Compound & Space group & Case & Theory & Remark & Result & experimental value \\
\hline
alpha-BiI & C2/m & - & r2SCAN+D4, averaged at 300 K & - & average effective mass of holes 0.78 m_0 & - \\
LiClF$_2$ & C2 & - & r²SCAN & - & mean atomic volume 14.9 Å³ per atom & - \\
NaAcTi$_2$O$_6$ & Amm2 & - & r2SCAN, of the electrons alone, at long wavelengths & - & refractive index 2.346; birefringence 0.020 & - \\
CsPb$_2$ClF$_4$ & P4mm & - & r2SCAN+rVV10 & without LO-TO splitting & highest-frequency Γ mode without LO–TO splitting 340 cm^-1 & - \\
BN & F-43m & -3% biaxial strain in the (110) plane, other dimensions held & GFN1-xTB (tight binding) & - & electron effective mass m* 0.70 m_0 & - \\
LuCuS$_2$ & P3m1 & - & PBE0 & - & calculated minimum direct energy gap 3.890 eV & - \\
ScAlGa2N4 & R3m & neutral Al-on-Ga antisite (site 1 of 2), under +0.8% of biaxial strain in the (0001) plane, 32-atom cell & GGA-PBE & - & mean outward relaxation of the nearest neighbours around the defect -0.041 angstrom; largest displacement of a host atom 0.043 angstrom & - \\
BaCdAsH & P3m1 & start: r²SCAN & derived from G₀W₀@r2SCAN & - & calculated absolute deviation of the G₀W₀ quasiparticle gap from 1.7 eV 0.07 eV & - \\
LaB$_6$ & Pm-3m & (001)-plane biaxial strain: -2.4% & GGA-PBEsol & - & ab-plane electron-phonon resistivity at room temperature 5.621 μΩ-cm; phonon-induced electrical resistivity in the c direction at room temperature 5.687 μΩ-cm; λ$_e$-ph 0.195; mean free path of electrons at room temperature 28.88 nm & unstrained LaB6 (Pm-3m): resistivity 15 μΩ cm (300 K), electron–phonon coupling constant 0.33 (by McMillan's formula, from superconducting transition temperature) \\
B2NP & P3m1 & +1.5% biaxial strain in the (0001) plane, other dimensions held & PBE0 & - & calculated VBM–CBM gap 2.17 eV & - \\
magnesium-doped InP with a dopant concentration of 10^16.95 cm⁻³, grown at 850 °C and anion share 0.7 & - & - & HSE (33% exact exchange) defect energies in mass action & in holes, at the solubility limit & log10 of the maximum achievable doping in cm⁻³ 18.05 & - \\
NaCuMnO$_4$ & C2/m & - & r2SCAN+U & the magnetic order is undecided & largest atom-resolved magnetic moment 2.61 μB; magnetization 0.15 T; FM stabilisation energy against the most favourable competing order -29 meV per magnetic atom & - \\
NaCl-type GaP & - & - & RPBE & - & DOS within ~0.2 eV of E$_F$ 0.569 states/eV per atom; Fermi-surface average of v$_F$ 7.755 10⁵ m/s; Hill shear modulus 29.87 GPa; Young's modulus (Voigt–Reuss–Hill average) 80.28 GPa; energy relative to the Pa-3 phase 235.6 meV atom⁻¹ & GaP (F-43m): shear modulus 56.5 GPa, Young's modulus 142 GPa \\
LiBiO$_3$ & Pnma & - & r²SCAN & - & bulk modulus 102 GPa & - \\
MoBeP & Pnma & - & r²SCAN & - & formation enthalpy -0.35 eV/atom & - \\
FeNiSb6 & C2/m & - & GGA-PBE & - & largest local magnetic moment (spin contribution) 0.000 μB & - \\
alpha-P$_3$N$_5$ & C2/c & - & r²SCAN & - & formation enthalpy -0.42 eV/atom & P3N5 (phase not stated): formation enthalpy -71.4 kcal/mol (298 K) \\
MgZnTe2 & Pmn21 & - & r2SCAN+rVV10 & - & calculated VBM–CBM gap 2.32 eV & - \\
t-ZrO$_2$ & - & temperature: 300, grain: 20 & r²SCAN & - & four-phonon (4ph) share of scattering among the phonons responsible for heat transport at room temperature from the Peierls–Boltzmann equation in r2SCAN 12 %; phonon mean free path at 50% cumulative lattice thermal conductivity at room temperature (BTE, r2SCAN) 3.0 nm & - \\
YNiIn & P-62m & - & r²SCAN & - & calculated VBM–CBM gap 0.00 eV & - \\
tetragonal CuRh$_2$O$_4$ & - & - & HSE & - & largest atom-resolved magnetic moment 0.72 μB; magnetization 0.00 T; FM stabilisation energy against the most favourable competing order -4 meV per magnetic atom & ordered moment 0.56 μB (tetragonally distorted spinel, powder, for Cu, 4 K, neutron scattering) \\
Sc$_3$CoC$_4$ & Immm & - & r²SCAN & - & mean atomic volume 11.0 Å³ per atom & volume 11.11 Å³/atom (293 K, diffraction) \\
PdPtAu$_2$ & P-6m2 & superlattice with 1/1 periodicity & PET-OMat-S (machine-learned potential) & - & mean atomic volume 16.7 Å³ per atom & - \\
InSbGaAl2As5 & Cm & - & PET-MAD-S 1.6 (machine-learned potential) & - & formation enthalpy -0.28 eV/atom & - \\